Experimental results

[experimental] YCo5 (P6/mmm, Z = 1): unit cell volume = 83.96 Å³, or 13.99 Å³ per atom
[experimental] VBe2 (C14, P63/mmc, Z = 4): unit cell volume = 119.7 Å³, or 9.98 Å³ per atom